{"formula": "Cl₃CsSc", "sg": "P6₃/mmc", "xc": "DFT-PBE", "formation energy [eV per atom]": -2.03}
{"formula": "InLi₂NaP₂", "sg": "I-42d", "xc": "r²SCAN+rVV10", "net magnetic moment [μB per atom]": 0.00}
{"formula": "B₂IrMo₂", "sg": "P4/mbm", "xc": "DFT-r2SCAN", "formation energy [eV per atom]": -0.41}
{"formula": "Au₄Ca₃P₄", "sg": "P-3m1", "xc": "r²SCAN+rVV10", "density [g/cm³]": 7.70, "energy above competing phases [meV/atom]": 69, "cohesive energy [eV/atom]": 4.05, "states at Fermi level [per eV per atom]": 0.27}
{"formula": "L12 Al₃Sc", "sg": "Pm-3m", "case": "+2.4% (111) biaxial strain", "xc": "DFT-PBE", "computed band gap [eV]": 0.00}
{"formula": "O₆WZn₃", "sg": "R3", "xc": "a calculation of effective masses (r²SCAN on HSE06's structure, without spin-orbit coupling)", "hole mass in the lightest direction [mₑ]": 1.18, "hole mass in the heaviest direction [mₑ]": 7.51, "holes' distance to the next band at their edge [eV]": 0.06, "electrons' least distance to the next band, among the states near their edge [eV]": 0.39, "holes' least distance to the next band, among the states near their edge [eV]": 0.00}
{"formula": "GeOs", "sg": "P2₁3", "case": "spin polarization neglected", "xc": "DFT-r2SCAN", "volume [Å³ per atom]": 14.7}
{"formula": "Rb5GdO4", "sg": "I-4m2", "xc": "DFT-r2SCAN", "remark": "the magnetic order is undecided", "largest atomic moment [μB]": 6.81, "magnetisation [T]": 0.30, "lead of parallel spins over the best other order [meV per magnetic atom]": 0.0}
{"formula": "Li3Cu2P2", "sg": "R-3m", "xc": "DFT-PBEsol", "phonon-limited resistivity at 300 K along the best direction [μΩ cm]": 23.03, "ratio of the highest to the lowest resistivity by direction": 2.67, "phonon-limited resistivity at 77 K by Ziman's formula [μΩ cm]": 5.27, "rise of the phonon-limited resistivity with temperature at 300 K [% per K]": 0.37, "Drude lifetime of the electrons at 300 K [fs]": 10.2, "plasma energy in PBEsol [eV]": 4.05}
{"formula": "cubic CsK₂Sb", "case": "under 4.5 GPa pressure", "xc": "PET-OMat-S+D3(BJ) (machine-learned potential)", "volume [Å³ per atom]": 32.3}
{"formula": "As₂BGa", "sg": "R3m", "case": "-1.5% (0001) biaxial strain", "xc": "LAK", "volume [Å³ per atom]": 18.4}
{"formula": "SrRu2B2", "sg": "I4/mmm", "xc": "anisotropic Eliashberg theory in PBEsol", "superconducting temperature by anisotropic Eliashberg theory [K]": 0.2}
{"formula": "OSSn", "sg": "P3m1", "xc": "vdW-DF", "lowest optical phonon at the zone centre (negative if imaginary) [cm⁻¹]": 214.7}
{"formula": "AlCu₂Ti", "sg": "P4mm", "xc": "EAM (force field)", "remark": "doubtful: it relaxed to a cell whose proportions differ from the given one's by over 8%", "lowest optical phonon at the zone centre (negative if imaginary) [cm⁻¹]": 151.5}
{"formula": "BCsF₄", "sg": "I4₁/amd", "lab value": "BCsF4 (Pnma): formation enthalpy -1888 kJ/mol (298.15 K, National Bureau of Standards critical evaluation of thermochemical measurements)", "xc": "r²SCAN+rVV10", "formation energy [eV per atom]": -3.29}
{"formula": "zinc-blende GaSb", "sg": "F-43m", "case": "-2% uniaxial strain along [001]", "xc": "DFT-PBE", "volume [Å³ per atom]": 29.8}
{"formula": "MgNa₂P", "sg": "P4/nmm", "xc": "r²SCAN+rVV10", "width of the clear window above the lowest plasmon [eV]": 0.20, "width of the hyperbolic range of photon energy [eV]": 0.90, "chroma C*": 6, "lightness L*": 61, "redness a*": -6, "yellowness b*": 2}
{"formula": "AlBe₃CuSe₅", "sg": "P1", "xc": "r²SCANh", "volume [Å³ per atom]": 18.8}
{"formula": "Br₃Ca₂I₃Na₂", "sg": "R3", "xc": "DFT-r2SCAN", "density [g/cm³]": 3.52, "cohesive energy [eV/atom]": 3.29}
{"formula": "Ga₂O₃", "case": "(100) slab, ca. 12 Å thick, outermost gallium exchanged for aluminum", "xc": "DFT-r2SCAN", "computed smallest direct gap [eV]": 3.512}
{"formula": "MgPdSn", "sg": "F-43m", "xc": "DFT-r2SCAN", "ratio of the second-greatest to the greatest of the three principal plasma energies": 1}
{"formula": "β-tin Ge", "sg": "I41/amd", "xc": "PET-OMat-S (machine-learned potential)", "energy relative to the diamond structure [meV/atom]": 249.4}
{"formula": "body-centered cubic K", "case": "under 4 GPa pressure", "lab value": "K (Im-3m) at ambient pressure: shear modulus 0.9 GPa (Voigt-Reuss-Hill average of measured elastic constants), C11 3.7 GPa (300 K), C12 3.3 GPa (single crystal); K (bcc, Im-3m) at ambient pressure: Young's modulus 3.54 GPa (90 K)", "xc": "DFT-PBE", "density of states within about 0.2 eV of the Fermi level [states/eV per atom]": 0.683, "mean Fermi velocity [10⁵ m/s]": 7.735, "shear modulus (Hill average) [GPa]": 2.85, "Young's modulus (Hill average) [GPa]": 8.09, "elastic constant C11 [GPa]": 17.74, "elastic constant C12 [GPa]": 15.76}
{"formula": "TiAl2Ru3", "sg": "P4/mmm", "xc": "PET-OMAD-S (machine-learned potential)", "bulk modulus [GPa]": 204}